Computed values

## barium lead tungsten oxide (BaPbW2O8) in I-4
LDA results
V/N: 14.9 Å³/atom

## CaHI in P4/nmm
rev-vdW-DF2 results
V/N: 23.2 Å³/atom
experiment: volume = 24.70 Å³/atom (diffraction)

## cesium tantalum selenide (CsTaSe3) in P63mc
r²SCAN results
V/N: 31.7 Å³/atom

## thorium nickel antimonide (Th3Ni3Sb4) in I-43d
r2SCAN+rVV10 results
V/N: 22.0 Å³/atom

## Na in Im-3m
PBE results
V/N: 37.5 Å³/atom
experiment: volume = 39.49 Å³/atom (293 K, diffraction)

## Be in P63/mmc, -0.75% biaxial strain in the (10-10) plane
r²SCAN results
V/N: 7.8 Å³/atom
experiment: unstrained Be (P63/mmc): volume = 8.11 Å³/atom (diffraction)

## delta-TiH2 in Fm-3m
r²SCAN results
V/N: 7.1 Å³/atom
experiment: volume = 7.25 Å³/atom (diffraction)

## CoPS in Pmn21
r²SCAN results
V/N: 13.4 Å³/atom

## W-Mo compound W2Mo in P-3m1
PET-MAD-S 1.6 (machine-learned potential) results
V/N: 15.9 Å³/atom

## manganese oxide (Mn3O4) in Pbam
r²SCAN results
V/N: 10.0 Å³/atom
experiment: Mn3O4 (I41/amd): volume = 11.21 Å³/atom (diffraction)

## lanthanum cerium oxide (La2CeO5) in R-3m, no spin
r²SCAN results
V/N: 15.3 Å³/atom

## rock-salt KBr
r²SCAN results
V/N: 36.1 Å³/atom
experiment: volume = 35.94 Å³/atom (diffraction)

## potassium tantalum fluoride (KTaF6) in P-31c
r²SCAN results
V/N: 21.1 Å³/atom

## MAX-phase Ti2GaC
PET-OMat-S (machine-learned potential) results
V/N: 13.8 Å³/atom

## Cu-Al compound Cu5Al in P-62m
r²SCAN results
V/N: 11.8 Å³/atom

## lithium beryllium aluminum sulfide (LiBe3AlS5) in P1
r²SCAN results
V/N: 16.3 Å³/atom

## AuIn2 in Fm-3m, +2% uniaxial strain along [110]
PBEsol results
V/N: 23.4 Å³/atom
experiment: unstrained AuIn2 (Fm-3m): volume = 22.91 Å³/atom (diffraction)

## tetragonal LiYO2
HSE06 results
V/N: 12.7 Å³/atom
experiment: LiYO2 (P21/c): volume = 12.87 Å³/atom (diffraction)

## RbLa2FeTe5 in I4/mcm
PBE results
V/N: 34.0 Å³/atom

## EuSe2 in Fddd
r2SCAN+rVV10 results
V/N: 26.7 Å³/atom

## thorium zirconium telluride (ThZrTe2) in P4/mmm
r2SCAN+rVV10 results
V/N: 25.5 Å³/atom

## sodium cobalt fluoride (Na5Co7F24) in P-1
r2SCAN+U results
V/N: 12.3 Å³/atom

## AlB2-type ZrB2
r²SCAN results
V/N: 10.3 Å³/atom
experiment: volume = 10.18 Å³/atom (diffraction)

## scandium indium sulfide (ScInS3) in R-3
r2SCAN+rVV10 results
V/N: 21.5 Å³/atom